DFT results

Formula, Symmetry, System, Theory, Remark, Result, experimental value
K2Pt3PuO12, R-3m, -, DFT (r2SCAN), -, on-site magnetic moment m_Pt 0.29 μB; on-site magnetic moment m_Pu -1.25 μB, -
orthorhombic Cs2Ga2As2O7, Imm2, -, r²SCAN + SOC, -, valence-band spin splitting Δv 1 meV; spin-splitting parameter α of the valence band 0.05 eV Å; spin-splitting energy ΔE (CB) 0.00 meV, -
orthorhombic BaPb2F6, Immm, pressurized to 2.5 GPa, DFT (r2SCAN), -, lattice parameter along the a axis 4.217 Å; b-axis lattice constant 5.946 Å; c-axis length 12.58 Å; volumetric mass density 7.009 g/cm³; average distance from each atom to its closest neighbor 2.542 Å; shortest Pb–neighbor distance in the first coordination shell 2.526 Å, -
rhombohedral Pd3Pb2S2, R-3m, -, DFT (r2SCAN), -, reflectivity at 450 nm 48 %; reflectivity at 550 nm 46 %; reflectivity at 633 nm 47 %; reflectivity at 650 nm 49 %, -
LuOF, P21/c, -, DFT-PBEsol, -, highest zone-center phonon frequency of the computed cell 624.9 cm^-1, -
monoclinic ZrCu3Si2, C2/m, -, DFT (r2SCAN), -, colour parameter L* 76; CIE 1976 a* coordinate -2; b* (CIELAB color) 1; CIELAB chroma 2, -
orthorhombic Mg3VN3, Cmcm, -, hybrid DFT (HSE06), -, calculated direct gap Eg^dir 1.39 eV; calculated band gap with SOC 1.38 eV, -
HfFeNi4, F-43m, -, DFT (r2SCAN), -, calculated band gap with SOC 0.00 eV, -
cubic CsNi2F6, Fd-3m, calculated at 300 K, r²SCAN+U, -, median mean free path of heat-carrying phonons 1.8 nm; median group velocity vg of the heat carriers 2.0 km s⁻¹; median lifetime of the phonons responsible for heat conduction 1.1 ps, -
D023 zirconium trialuminide, -, -, DFT (r2SCAN), -, plasma frequency along the a axis 4.8 eV; Drude plasma energy ħω_p in the c direction 3.5 eV, -
rhombohedral K6NpO6, R-3, -, DFT (r2SCAN), -, average volume per atom 18.8 Å3/atom, -
monoclinic MgPbSn2Se4, P2/m, strained +1.8% in shear between [100] and [010], r²SCAN0, -, calculated Eg 0.30 eV, -
FeMn2Si2, Immm, -, hybrid DFT (HSE06), doubtful: it relaxed to a cell whose proportions differ from the given one's by over 8%, ΔHf -0.06 eV atom⁻¹, -
tetragonal LaAg2SnGe, I4mm, -, DFT (r2SCAN), "metallic, and in good metals electrons carry most of the heat", electronic thermal conductivity from the Wiedemann–Franz law at 300 K 36 W m⁻¹ K⁻¹; ratio of bulk modulus to shear modulus 2.05; longitudinal elastic wave velocity (vl) 4.05 km s⁻¹; transverse speed of sound 2.20 km s⁻¹; Debye sound velocity vD 2.46 km s⁻¹; TD 258 K; lower limit of lattice thermal conductivity 0.59 W m⁻¹ K⁻¹, -
cubic Cs4RbU3O12, Im-3m, -, DFT (r2SCAN), -, N_6d(EF) of U in states/(eV·U atom) 0.019; N_5f(EF) of U in states/(eV·U atom) 0.28; N_2p(EF) of O in states/(eV·O atom) 0.73, -
tetragonal Li2SrSiS4, I-42m, -, hybrid DFT (HSE06), -, calculated direct gap Eg^dir 3.77 eV; calculated band gap with SOC 3.77 eV; volumetric mass density 2.62 g/cm³; E_hull (compound itself excluded from the hull) -22 meV atom⁻¹, "band gap 3.94 eV (powder, 295 K, diffuse reflectance), band gap 3.94 eV (tetragonal), density 2.661 g/cm³ (tetragonal, X-ray density)"
trigonal KSrInBr6, P-31c, -, r²SCAN+rVV10, -, number of 3p electrons per potassium atom in filled states 6.0; centroid of the occupied K 3p PDOS (E_VBM = 0) -11.67 eV; number of 5s electrons per indium atom in filled states 0.9; centroid of the occupied In 5s PDOS (E_VBM = 0) -5.30 eV; number of 5p electrons per indium atom in filled states 1.5; number of 4p electrons per bromine atom in filled states 5.6, -
tetragonal YScMgRu, P4mm, -, DFT (r2SCAN), -, colour parameter L* 79; CIE 1976 a* coordinate -2; b* (CIELAB color) 6; CIELAB chroma 7, -
film of In2O3 on InP, -, -, DFT (r2SCAN), a learned potential made the glass; this method failed its lab check, mass density of the insulator 6.756 g/cm³; relative permittivity of the insulating film at optical frequencies 4.664, -
Fe3Ni, Immm, -, DFT (r2SCAN), -, imaginary part of the dielectric constant due to interband transitions at 0.5 eV 44; imaginary part of the dielectric constant due to interband transitions at 0.75 eV 26; imaginary part of the dielectric constant due to interband transitions at 1 eV 22; imaginary part of the dielectric constant due to interband transitions at 1.25 eV 20; imaginary part of the dielectric constant due to interband transitions at 1.5 eV 19; imaginary part of the dielectric constant due to interband transitions at 2 eV 15, -
orthorhombic LaMgInSn, Pmmm, -, DFT (r2SCAN), -, hyperbolic bandwidth 0.00 eV; absorptive part ε2 of the interband dielectric function averaged from 800 to 2500 nm 33, -
TiVInC, P63mc, -, DFT (r2SCAN), -, magnetic moment per atom 0.00 μB per atom, -
rhombohedral Na2Ca3Ta2O9, R32, -, DFT (r2SCAN), signs depend on the cell's orientation, r11 (ionic) -0.77 pm/V; r41 (ionic) 0.12 pm/V, -
KNaGdTaO5, P4/nmm, -, r²SCAN and HSE06, -, ε(0) 13.1, -
tetragonal BaPtIn6, P4/mmm, -, DFT (r2SCAN), -, C_abs/V of a small sphere in water (400–700 nm) 13 μm²/μm³; C_abs/V of a small sphere in water (700–1350 nm) 6.0 μm²/μm³, -
rhombohedral Rb3H6TeO6Cl3, R-3c, -, DFT (r2SCAN), -, incompressibility 19 GPa, -
α-gallium nitride, -, B–C complex (BGa–CN), DFT (r2SCAN), -, "binding energy Eb ((B_Ga–C_N)⁰ from B_Ga⁰ + C_N⁰, energy cost of separating the pair) 0.40 eV", -
tetragonal ordered TiGa0.5Al0.5, P4/mmm, -, DFT (r2SCAN), -, dNN(Ga–Al) 2.79 Å; NN Ti–Ti separation 2.79 Å, -
monoclinic Ca5VO6, C2/m, -2% [010] uniaxial strain, r²SCANh, not the ground state, magnetic moment per atom 0.25 μB per atom, -
(111) cubic Laves phase SrIr2 surface, -, -, DFT (r2SCAN), -, γ_surf 1.27 J m-2, -
rhombohedral LuZn3GaO6, R3m, -, r²SCAN + SOC, -, valence-band spin splitting Δv 0.00 meV; spin-splitting parameter α of the valence band 0.06 eV Å; spin-splitting energy ΔE (CB) 0.00 meV, -
monoclinic sodium selenite, P21/c, -, hybrid DFT (HSE06), -, calculated direct gap Eg^dir 5.76 eV; calculated band gap with SOC 5.69 eV, -